DFT results

formula, symmetry, system, method, bulk modulus [GPa], experiment
CsAu3Te2, P-3m1, -, PET-OMat-S (machine-learned potential), 6, -
orthorhombic TiLaO3, Pnma, -, r2SCAN meta-GGA, 173, -
B2 CdAg, -, -, PET-OMAD-S (machine-learned potential), 90, -
NpAcO4, P21/c, -, r2SCAN meta-GGA, 119, -
WGeV, I4mm, -, SevenNet-l3i5 (machine-learned potential), 172, -
K2Ti2O5, C2/m, -, r2SCAN meta-GGA, 69, -
OsSe2, Pa-3, -, PET-OMAD-S (machine-learned potential), 159, -
PtHfSi, F-43m, biaxially strained by +1.2% in the (001) plane, DFT (PBEsol), 166, -
NbSiC2, P-4m2, -, SevenNet-0 (machine-learned potential), 161, -
CaSrO2, P4/mmm, -, DFT (PBEsol), 103, -
Mg2CaN2, P-3m1, -, PET-OMAD-S (machine-learned potential), 109, -
NaTl2YF6, Fm-3m, -, DFT (PBE), 30, -
Au2LaCaGe2, P-6m2, -, r2SCAN meta-GGA, 71, -
H2CdO2, P-3m1, biaxially strained by -0.8% in the (0001) plane, PBE+D3(BJ), 49, "unstrained H2CdO2 (P-3m1): bulk modulus 37.6 GPa (powder, 300 K, X-ray diffraction in a diamond anvil cell)"
SnTlCsTe3, Cmcm, -, r2SCAN+rVV10, 14, -
KRbSe, F-43m, -, r2SCAN+rVV10, 17, -
VZrC2, P4/mmm, -, SevenNet-l3i5 (machine-learned potential), 234, -
VWC, I-4m2, -, DFT (PBEsol), 248, -
hexagonal WN, P-6m2, -, DFT (PBEsol), 407, bulk modulus 383 GPa
Ta2NbC3, I4/mmm, -, r2SCAN meta-GGA, 329, -
Heusler MgNi2In, Fm-3m, -, r2SCAN meta-GGA, 122, -
TaVC, P3m1, -, r2SCAN meta-GGA, 250, -
ZnLaAsO, R-3m, -, r2SCAN meta-GGA, 90, -
wurtzite BN, -, -, DFT (PBEsol), 387, "bulk modulus 400 GPa (wurtzite, 300 K)"
Na2HF, P4/mmm, -, DFT (PBEsol), 36, -
Rh3Sm, R-3m, -, DFT (PBE), 160, -
SrIrPtSnSi, P4/nmm, -, r2SCAN meta-GGA, 127, -
ScLaP2, P4/mmm, -, DFT (PBEsol), 83, -
wurtzite ZnS, P63mc, -0.5% uniaxial strain along [0001], DFT (PBEsol), 81, unstrained ZnS (P63mc): bulk modulus 76 GPa (single crystal)
V2SrO6, C2/m, -, r2SCAN meta-GGA, 35, -
rock-salt CdS, Fm-3m, -, DFT (PBEsol), 84, "CdS (hexagonal, P63mc): bulk modulus 59 GPa (polycrystal, 293 K)"
Li2GeTeO6, R3, -, r2SCAN+rVV10, 99, -